Calculated properties

Compound  Space group  System  measured  Theory  Remark  Result
ZrVB2  P4/mmm  on the lattice of ZrVC2  -  DFT-PBEsol  -  ρ_ph(300 K) in the ab plane 6.663 μΩ-cm; phonon-induced electrical resistivity in the c direction at 300 K 6.257 μΩ-cm; λ_e-ph 0.284; electronic mean free path at T = 300 K 14.53 nm
ZrW2  Fd-3m  -0.5% biaxial strain in the (110) plane  unstrained ZrW2 (Fd-3m): volume 18.40 Å³/atom (diffraction)  MACE-MPA-0 (machine-learned potential)  -  cell volume per atom 18.7 Å³/atom
Tl2FeIF4  P4/mmm  -  -  DFT-r2SCAN  -  density 6.75 g/cm^3; energy relative to competing phases 24 meV per atom; crystal binding energy relative to isolated atoms 3.69 eV per atom
copper(I) oxide  Pn-3m  (001)-plane biaxial strain: +0.5%  -  PET-OMAD-S (machine-learned potential)  -  strain energy per atom 0.012 meV per atom; direction-averaged in-plane stress σ_ip (positive for tension) 0.019 GPa
rock-salt ZrC  Fm-3m  -  -  rSCAN  -  N(E) within ~0.4 eV of E_F 0.140 states/eV per atom
Hf2Pd  I4/mmm  (001)-plane biaxial strain: +1%  -  DFT-PBEsol  -  electron-phonon resistivity at 300 K 15.3 μΩ-cm
MoNbO6Ra2  Fm-3m  -  -  DFT-r2SCAN  -  magnetization 0.00 T
rock-salt manganese(II) telluride  -  -  MnTe (P63/mmc): cohesive energy 3.03 eV per atom (heats of formation); MnTe (hexagonal, P63/mmc): density 6 g/cm³ (298 K)  r2SCAN+rVV10  -  density 6.23 g/cm^3; crystal binding energy relative to isolated atoms 3.49 eV per atom
GeRu2Ta  P4/mmm  -  -  DFT-PBEsol  -  formation energy per atom -0.30 eV per atom
Ba4Sn3Tl  Pmm2  -  -  DFT-r2SCAN  -  ρ_ph(300 K) along the best-conducting direction (r2SCAN) 63.10 μΩ-cm
Cd2LaPt  Cmcm  compare: mixture  -  PBEsol against the same mixture  -  E(compound) − E(competing-phase mixture) in PBEsol -29 meV per atom
Be3ZnO4  -  (010) film, about 10 Å thick (on the ordered crystal's own axes), with S for the outermost O  -  DFT-PBEsol  -  work function φ 4.83 eV
barium amide  C2/m  -  Ba(NH2)2 (Cc): density 3.38 g/cm³ (pycnometry)  DFT-r2SCAN  -  density 3.05 g/cm^3; crystal binding energy relative to isolated atoms 3.59 eV per atom
CsCu2I3  Cmcm  -  volume 35.30 Å³/atom (diffraction)  r2SCAN+rVV10  -  cell volume per atom 34.2 Å³/atom
GeMg3Pt3Sn2  Imm2  -  -  r2SCAN, from the optical spectrum  -  plasma frequency ω_p of the free electrons 6.53 eV
Co2SiP  P21/c  -  -  DFT-r2SCAN  -  density 6.50 g/cm^3; energy relative to competing phases -24 meV per atom; crystal binding energy relative to isolated atoms 4.89 eV per atom; electronic DOS g(E_F) 0.17 per eV per atom
CNbSiW  P3m1  -  -  PET-MAD-S 1.6 (machine-learned potential)  -  cell volume per atom 13.1 Å³/atom
YSc3Rh  Pbcm  -  -  DFT-PBE  -  net magnetic moment μ 0.14 μB per atom
Sb2SSeTe  R3m  sheet, 1 layer  -  PBE+D3(BJ)  -  cleaving energy 0.46 J/m²
Mg3In2N  R-3m  -  -  DFT-r2SCAN  -  cell volume per atom 18.8 Å³/atom
lithium tantalate  P6_322  -  LiTaO3 (R3c): volume 10.56 Å³/atom (diffraction)  DFT-PBE  -  cell volume per atom 10.1 Å³/atom
InRbS2  I-42d  -  -  DFT-HSE06  -  calculated electronic band gap 2.87 eV
CrCs2Li3Te4  Ibam  -  -  DFT-r2SCAN  -  net magnetic moment μ 0.30 μB per atom
cadmium telluromolybdate  P-42_1m  -  -  r2SCAN+D4  -  lowest optical phonon frequency at Γ 44 cm^-1; maximum zone-center phonon frequency with LO-TO splitting 979 cm^-1; smallest principal static dielectric constant 7.49
LaErO3  Pnma  -  -  DFT-r2SCAN  -  formation energy per atom -3.83 eV per atom
Br3CsPd  Fmmm  -  -  r2SCAN+rVV10  -  density 3.94 g/cm^3; crystal binding energy relative to isolated atoms 2.92 eV per atom
phosphorus oxynitride  P3_2  wavelength: 1064  -  crystal optics for second-harmonic generation (r2SCAN's bands, shifted to HSE06's gap)  -  birefringent walk-off at the best phase-matching orientation for a 1064 nm pump 0.7 degrees; birefringence at 1064 nm 0.027; shortest phase-matching SHG output wavelength 450 nm
high-temperature tetragonal niobyl phosphate  -  -  -  DFT-r2SCAN  -  calculated electronic band gap 3.27 eV
ScCu2  I4/mmm  -  -  DFT-PBEsol  -  cell volume per atom 14.6 Å³/atom
PbHgTe2  P3m1  sheet, 3 layers  -  PET-MAD-S 1.6+D3(BJ) (machine-learned potential)  -  cleaving energy 0.27 J/m²
Heusler Au2InY  Fm-3m  -  -  DFT-r2SCAN  doubtful: it includes the strain energy of another functional's geometry  formation energy per atom -0.78 eV per atom
ordered WS1.5Se0.5  Cm  2D sheet, 2-layer-thick film  -  PBE+D3(BJ)  -  cleaving energy 0.59 J/m²